Simulation summary

| formula | symmetry | system | observed | theory | remark | formation energy [eV/atom] |
|---|---|---|---|---|---|---|
| CdAgCsSe2 | Cmme | - | - | r2SCAN+rVV10 | - | -0.84 |
| Y2SnCl2 | P-3m1 | - | - | r2SCAN+rVV10 | - | -1.80 |
| K2Ca3Cu2O10C2 | Cmce | - | - | r2SCAN | - | -2.09 |
| GeAsSe | Pnna | - | - | r2SCAN+rVV10 | - | -0.20 |
| V2O5 | Fdd2 | - | V2O5 (Pmmn): formation enthalpy -1600 kJ/mol (298 K) | r2SCAN+rVV10 | - | -2.42 |
| full-Heusler SnNiRh2 | - | nonmagnetic calculation | - | r2SCAN | - | -0.23 |
| Li4Br3Cl | Pm-3m | - | - | r2SCAN+rVV10 | - | -1.82 |
| Mn3Br8 | C2/m | - | - | r2SCAN+rVV10 | - | -1.00 |
| RuAcGe | P4/nmm | - | - | r2SCAN | - | -0.66 |
| Nb3Ir3Ga2As | I-4m2 | - | - | r2SCAN | - | -0.64 |
| Ta3RhB4 | Pmmm | no spin | - | PBE | - | -0.70 |
| Sc4MgZrSi4 | P4/m | - | - | r2SCAN | - | -0.73 |
| MoW2Cs6O12 | C2/c | - | - | r2SCAN | - | -2.34 |
| MoMg2N3 | Cmcm | - | - | r2SCAN | - | -0.89 |
| BaSr2Al3Ge3H3 | R3 | - | - | PET-OMAD-S (machine-learned potential) | - | -0.55 |
| NaMgH3 | Pnma | - | formation enthalpy -145 kJ/mol (from hydrogen's equilibrium pressures) | PBE | - | -0.21 |
| Lu3Co2In4 | P-6 | - | - | r2SCAN | - | -0.39 |
| PtMo2Ti | P42/mmc | - | - | r2SCAN+SOC | doubtful: it includes the strain energy of another functional's geometry | -0.34 |
| Na3SeO3F | R3m | - | - | r2SCAN | - | -1.84 |
| NaSi2N3 | Cmc21 | - | - | HSE06 | - | -1.10 |
| SnSiO4 | I41md | - | - | SCAN | - | -2.28 |
| orthorhombic SiP | Cmc21 | - | formation enthalpy -62 kJ/mol (298 K, relative to white phosphorus) | PBEsol+D3 | doubtful: it includes the strain energy of another functional's geometry | -0.15 |
| ZrLuSb | I4/mmm | - | - | r2SCAN | - | -0.84 |
| CaZn5 | P6/mmm | - | formation enthalpy -33 kcal/mol, or -0.239 eV/atom (hexagonal, 298 K) | PET-OMat-S (machine-learned potential) | - | -0.22 |